DFT results

Within r2SCAN+rVV10, cubic Y6MgTe8 (Fm-3m, #225) is found to have a shear modulus μ of 32.2 GPa, a Young modulus of 81.7 GPa, a Poisson's ratio (μ) of 0.27, a ρ_calc of 5.73 g/cm3, an incompressibility K of 58.9 GPa and a universal elastic anisotropy index of 2.0.
the tetragonal TiAl3(001)/orthorhombic La3TaO7(001) interface, lattice match 2 was studied in r2SCAN+rVV10 (remark: this method failed a lab check: work of separation), where its work of interfacial separation equals 1.96 J/m².
tetragonal PtCOCl2 (P42/m, #84) was studied in r2SCAN+rVV10 (remark: elastically unstable), where its elastic stiffness C16 equals 0.5 GPa.
Within MS1, tetragonal ordered Sn0.5Ge1.5Pb3 (I-4m2, #119) is found to have a ΔEf of 0.21 eV atom⁻¹.
monoclinic Hf2Pd3Cu4 (C2/m, #12) was studied in r2SCAN, where its reflection dip wavelength λ_dip equals 630 nm and its reflectance at the local minimum of the reflection spectrum equals 47 %.
Na2Cu(SeO4)2 (P-1) was studied in r2SCAN, where its energy above hull (E_hull) equals 0.0 meV per atom, its energy of cohesion equals 3.74 eV atom⁻¹ and its ρ_calc equals 3.53 g/cm3.
Within r2SCAN, orthorhombic Mo2Co3Ir3 (Amm2, #38) is found to have a total DOS at the Fermi energy calculated with SOC of 0.62 per eV per atom.
Within r2SCAN with HSE06 band edges, a substitutional Si impurity at the Ga site (SiGa) in beta-sodium gallate (at the allowed chemical potentials that minimize its formation energy) is found to have a defect formation energy at the valence band maximum (q = +1) of -3.53 eV and a defect formation energy at the valence band maximum (q = 0) of 1.00 eV.
Within PBEsol, Hf3N4 (C2/m) is found to have a ΔEf of -1.82 eV atom⁻¹.
Within r2SCAN+rVV10, Sr2SI2 (R-3m) is found to have a mean atomic volume of 36.9 Å³ per atom.
monoclinic Pb(XeF2)3(PF6)2 (C2/m, #12) was studied in r2SCAN with spin–orbit coupling, where its spin-splitting energy ΔE (VB) equals 0.00 meV, its coefficient α of the SOC-induced valence-band spin splitting equals 0.00 eV Å, its conduction-band spin splitting Δc equals 0.00 meV and its coefficient α of the linear-in-k spin splitting in the conduction band equals 0.00 eV Å.
Within r2SCAN+U, tetragonal BaV4O9 (P4/n, #85) is found to have a compression modulus of 51 GPa.
Within r2SCAN+rVV10, amorphous Si56B32Mg12 oxide (remark: a learned potential made the glass) is found to have an ε∞ of 2.27 and a zero-frequency dielectric constant of 4.65.
cubic tellurium (Te) (Pm-3m, #221) was studied in r2SCAN+rVV10, where its bare plasma frequency ωpl equals 10.93 eV, its rms Fermi velocity ⟨v_F²⟩^(1/2) equals 16.4 ×10⁵ m/s and its ρ0λ product equals 6.79 ×10⁻¹⁶ Ω m².
rutile germanium dioxide was studied in PBE+D3, where its unit-cell edge length a equals 4.453 Å and its cell length c equals 2.899 Å. Experiment gives it a = 4.407, c = 2.862 Å (powder).
Within optB88-vdW, cubic boron nitride (BN) (F-43m, #216) (uniaxial [001] strain of +2.4%) is found to have a mean atomic volume of 6.0 Å³ per atom. Experimentally, unstrained BN (F-43m) has a volume of 5.91 Å³/atom (diffraction).
Within HSE06, orthorhombic tridymite (silica) (C2221, #20) is found to have a theoretical band gap of 7.38 eV. When SiO2 (quartz, P3121) is measured, the band gap is 9.0 eV (approximate).
tetragonal SrAg2BS4 (I-42m, #121) was studied in r2SCAN, where its compression modulus equals 64 GPa.
Within r2SCAN, Ca3PtAl3Si2 (P-62m) is found to have an ε2 at 0.5 eV excluding the intraband (Drude) term of 12, an ε2 at 0.75 eV excluding the intraband (Drude) term of 6.7, an ε2 at 1 eV excluding the intraband (Drude) term of 8.8, an ε2 at 1.25 eV excluding the intraband (Drude) term of 17, an ε2 at 1.5 eV excluding the intraband (Drude) term of 29 and an ε2 at 2 eV excluding the intraband (Drude) term of 22.
Within r2SCAN, monoclinic Sc6Ge2PTe3 (C2/m, #12) is found to have a reflection dip wavelength λ_dip of 500 nm and a reflectance at the local minimum of the reflection spectrum of 35 %.
A substitutional Mg impurity at the Ga site (MgGa) in tetragonal zinc thiogallate (ZnGa2S4) (P-42m, #111) was studied in r2SCAN with HSE06 band edges (remark: further charges may be stable), where its acceptor ionization energy (0/-) equals 0.67 eV and its (0/-) charge transition level below the CBM equals 2.50 eV.
rhombohedral Sc4RhPd2Ag (R-3m, #166) was studied in r2SCAN, where its absorption cross section per unit volume of a small sphere in water from 400 to 700 nm equals 29 μm²/μm³ and its absorption cross section per unit volume of a small sphere in water from 700 to 1350 nm equals 6.4 μm²/μm³.
Within r2SCAN, rhombohedral CaBiRh2O6 (R3, #146) is found to have a B/G of 2.43, a longitudinal wave speed cL of 5.57 km s⁻¹, a vt of 2.87 km s⁻¹, a Debye-averaged speed of sound of 3.21 km s⁻¹, a Debye characteristic temperature of 419 K and a minimum lattice thermal conductivity κ_min of 1.2 W/mK.
Within r2SCAN shifted to the HSE06 gap with spin–orbit coupling, monoclinic K2AcBiTe4 (P2/m, #10) is found to have a theoretical optical absorption onset relative to Eg of 0.30 eV, a direct-transition absorption onset at α = 10 × 10⁴ cm⁻¹ of 1.94 eV, an absorption coefficient at 589 nm from direct transitions of 20 per μm and an ideal solar conversion efficiency of a 0.5 micron thick PV cell without phonon-assisted absorption of 23.8 %.